Compound, Symmetry, System, Theory, Remark, Result, experiment
ordered Hf0.5Zr0.5Ru, "Fm-3m, cubic", -, DFT (r2SCAN), -, spectral position of the reflectivity minimum 450 nm; reflectivity at the dip 47 %, -
CaBiFeO5, "P2_1/c, monoclinic", -, r²SCAN+U shifted to the HSE06 gap, -, calculated absorption onset energy minus bandgap 0.46 eV; direct absorption onset at α = 10 μm⁻¹ 3.51 eV; coefficient of direct absorption for 589 nm light 0.00 per μm; η_max of an ideal 0.5 μm thick solar cell (direct transitions only) 9.1 %, -
B11 TiAu, P4/nmm, "(101) surface, ending in Ti over Au", DFT (r2SCAN), -, direction-averaged surface stress (tensile positive) 2.0 N/m, -
ScC, "C2/c, monoclinic", -, DFT (PBEsol), -, formation energy -0.50 eV atom⁻¹, -
SrCd2As2, P-3m1, holes, r²SCAN + spin-orbit coupling, "The undoped crystal's own electrons and holes change the coefficient by 10 μV/K or more up to 10¹⁸ per cm³ at 900 K, and the second set's often at heavier doping and lower temperature too. Those values hang on the gap, and on giving electrons and holes the same relaxation time. r2SCAN usually makes a gap too narrow. HSE06 gives these bands a gap of 0.84 eV", maximum PF/τ at room temperature 5.4 ×10¹⁰ W/(m K² s); maximum PF/τ at 600 K 20 ×10¹⁰ W/(m K² s); maximum PF/τ at 900 K 40 ×10¹⁰ W/(m K² s), -
CaHfNi4Si4, P4/mmm, -, DFT (r2SCAN), -, ρλ product along the least favorable axis 13.0 ×10⁻¹⁶ Ω m², -
Mg2Au3In, "P4/mmm, tetragonal", -, DFT (r2SCAN), -, intensity reflection coefficient at 450 nm 84 %; intensity reflection coefficient at 550 nm 85 %; intensity reflection coefficient at 633 nm 85 %; intensity reflection coefficient at 650 nm 85 %, -
ordered Cs1.5Rb0.5AuP, "Pm, monoclinic", -, DFT (PBEsol), -, electron effective mass 0.38 m_0, -
SrY2Mg, "P4mm, tetragonal", -, DFT (r2SCAN), -, average Bader volume per Sr atom 26.6 Å^3; average Bader volume per Y atom 36.4 Å^3; average Bader volume per Mg atom 38.3 Å^3, -
ScRh5Sb, P4/mmm, -, DFT (r2SCAN), -, formation energy -0.43 eV atom⁻¹, -
antifluorite Li2S, "Fm-3m, cubic", -, DFT (r2SCAN), -, density 1.66 g cm⁻³; decomposition energy (negative if stable) -789 meV/atom; E_coh 3.55 eV atom⁻¹, "density 1.66 g/cm³, cohesive energy 247.9 kcal/mol, or 3.583 eV per atom"
Tl2Pt2O7 pyrochlore, -, -, DFT (r2SCAN), -, Tl RMS displacement per axis at 298 K 0.072 Å; Pt RMS displacement per axis at 298 K 0.046 Å; O RMS displacement per axis at 298 K 0.070 Å, -
BaSrNbSiO6, F-43m, -, DFT (PBEsol), -, shear modulus μ 99 GPa; E 255 GPa, -
Cs7Np3O6Cl12, "I-43d, cubic", -, r²SCAN+rVV10, -, net spin moment 0.14 μB per atom, -
η′-Cu6Sn5, -, -, revPBE, -, volume per atom 18.8 Å³/atom, volume 17.78 Å³/atom (diffraction)
ordered TaW0.75Mo0.25, "Pmmm, orthorhombic", -, DFT (r2SCAN), -, ρλ product along the least favorable axis 8.84 ×10⁻¹⁶ Ω m², -